With PBEsol, we obtain for Ca2LaGaCu2Se6 (Pm) (remark: doubtful: the gap is so narrow that the bands may be crossed or inverted) a calculated bandgap of 0.0 eV.
With HSE06, we obtain for NiAs2 (C2/c) (fixed PdAs2 cell) a calculated bandgap of 0.9 eV. As measured, unstrained NiAs2 (β, rammelsbergite, marcasite type, Pnnm) has a band gap of 0.05 eV (ceramic, thermal gap, approximate, from data at 400-500 K, resistivity vs temperature).
Calculations on BiPtSbO6 (P312) with r²SCAN+rVV10 yield a calculated bandgap of 1.5 eV.
Calculations on WMo (Cmme) with PBEsol yield a calculated bandgap of 0.0 eV.
Calculations on Na3SnTaSi3O12 (Cc) with HSE06 yield a calculated bandgap of 5.7 eV.
Calculations on In2GaN2As (P3m1) (fixed In2AlN2As cell) with HSE06 yield a calculated bandgap of 0.0 eV.
With CAM-B3LYP, we obtain for BaCuSeF (P4/nmm) (on the r2SCAN structure) a calculated bandgap of 5.3 eV. In the lab, it shows a band gap of 3.0 eV (optical measurement).
With HSE06, we obtain for KNH2SeO3 (P21/c) a calculated bandgap of 5.9 eV.
Calculations on InAsSe3 (R-3) with r²SCAN+rVV10 yield a calculated bandgap of 1.1 eV.
With HSE06, we obtain for KGaTe2 (I4/mcm) a calculated bandgap of 1.4 eV.
With HSE06, we obtain for CsAgLaBr6 (C2) a calculated bandgap of 1.3 eV.
Calculations on NiIn4 (Im-3m) with HSEsol yield a calculated bandgap of 0.0 eV.
With HSE06, we obtain for Y(HF)(BF4)2F (P21/m) a calculated bandgap of 10.3 eV.
Calculations on the (100) YAuCuSi2 surface (I-4m2) (10.1 Å thick film) with HSE06 yield a calculated bandgap of 0.0 eV.
With HSE06, we obtain for the (11-20) Cd4ZnSSe4 surface (R3m) (8.4 Å thick film) a calculated bandgap of 2.4 eV.
Calculations on Ca8HfSn15O40 (Cm) with HSE06 yield a calculated bandgap of 3.5 eV.
With DD-r²SCANH, we obtain for C10H2I2O2S2 (C2/c) a calculated bandgap of 2.1 eV.
With PBEsol+D3, we obtain for As2OSe2 (C2/m) a calculated bandgap of 1.0 eV.
Calculations on α-Sn (Fd-3m) with BEEF-vdW yield a calculated bandgap of 0.0 eV. In experiments on Sn (Fd-3m), the band gap is 0.0 eV (α, 300 K).
Calculations on C8H2Ag5N5O9 (P-1) with HSE06 yield a calculated bandgap of 2.8 eV.
With HSE06, we obtain for Ba2YAlTe5 (Cmc21) a calculated bandgap of 1.7 eV.
Calculations on Ba2SnBi2 (Cmc21) with HSE06 yield a calculated bandgap of 0.3 eV.
Calculations on pyrochlore-type La2Zr2O7 (+1% isotropic strain within the (001) plane) with HSE06 yield a calculated bandgap of 5.6 eV.
With HSE06, we obtain for InAl2NP2 (I-4m2) (+1.5% shear strain between [100] and [001]) a calculated bandgap of 1.1 eV.